DFT results

r2SCAN+rVV10 gives CuAu-ordered copper aluminum disulfide a mean atomic volume of 18.1 Å³ per atom. Experimentally, CuAlS2 (I-42d) has a volume of 18.57 Å³/atom (diffraction).
DFT-PBEsol gives α-quartz SiO2 (space group P3121) (at 2 GPa) a mean atomic volume of 12.2 Å³ per atom. In experiments on SiO2 (P3121) at ambient pressure, the volume is 12.62 Å³/atom (diffraction).
r2SCAN+U predicts that Li₃NiCoO₅ (space group P1̄, #2) has a mean atomic volume of 7.9 Å³ per atom.
DFT (r2SCAN) predicts that KCuMn3S4 (space group Cmme) has a mean atomic volume of 25.4 Å³ per atom.
DFT (r2SCAN) predicts that Nb₃VN₄ (space group P6̄m2, #187) has a mean atomic volume of 10.2 Å³ per atom.
r2SCAN+rVV10 predicts that Rb₂HfOF₄ (space group P4/mmm, #123) has a mean atomic volume of 19.6 Å³ per atom.
DFT (r2SCAN) predicts that AlBAs₂ (space group P4̄m2, #115) (+1% biaxial strain in the (001) plane) has a mean atomic volume of 18.4 Å³ per atom.
optB86b-vdW predicts that Zr₂HIBr₅ (space group Cm, #8) has a mean atomic volume of 28.1 Å³ per atom.